First-principles data

an estimate of Ce³⁺'s light (r2SCAN+U ΔSCF and a learned potential's force constants) gives orthorhombic BaLaAlO4 (P212121) an estimated Stokes shift of Ce³⁺ of 0.33 eV and an estimated width of each of Ce³⁺'s two emission bands at 300 K of 233 meV.
an estimate of Ce³⁺'s light (r2SCAN+U ΔSCF and a learned potential's force constants) gives rhombohedral Sr3La(BO3)3 (R-3) an estimated Stokes shift of Ce³⁺ of 0.39 eV and an estimated width of each of Ce³⁺'s two emission bands at 300 K of 280 meV.
an estimate of Ce³⁺'s light (r2SCAN+U ΔSCF and a learned potential's force constants) gives trigonal Li2LaAlO4 (P3121) an estimated Stokes shift of Ce³⁺ of 0.36 eV and an estimated width of each of Ce³⁺'s two emission bands at 300 K of 254 meV.
an estimate of Ce³⁺'s light (PBEsol ΔSCF and a learned potential's force constants) gives GdLu2H3O3 (Imm2) an estimated Stokes shift of Ce³⁺ of 0.23 eV and an estimated width of each of Ce³⁺'s two emission bands at 300 K of 265 meV.
an estimate of Ce³⁺'s light (r2SCAN+U ΔSCF and a learned potential's force constants) predicts that tetragonal Gd3Si6N11 (P4bm) has an estimated Stokes shift of Ce³⁺ of 0.35 eV and an estimated width of each of Ce³⁺'s two emission bands at 300 K of 260 meV.